Calculated properties

Q: What does PBEsol give for niobium (#229)?
A: The length of lattice vector a is 3.267 angstrom, the mass per unit volume is 8.850 g/cc, the mean nearest-neighbor separation is 2.829 angstrom and the Nb–neighbour distance averaged over the 8 closest atoms is 2.829 angstrom.
In experiments on it, a = 3.3 Å (body-centred cubic, 300 K, X-ray diffraction) and the density is 8.57 g/cm³ (at STP).